{"formula": "Ca2(O2)F2", "sg": "C2/m", "xc": "r²SCAN", "bulk over shear modulus": 2.11, "longitudinal sound speed [km/s]": 6.96, "transverse sound speed [km/s]": 3.75, "mean sound speed [km/s]": 4.19, "Debye temperature [K]": 530, "minimum lattice thermal conductivity [W/(m K)]": 1.5}
{"formula": "monoclinic C₄H₁₀N₁₂O₈", "sg": "C2/c", "xc": "r²SCAN+D4", "volume [Å³/atom]": 9.9, "expt.": "volume 10.27 Å³/atom (296 K, diffraction)"}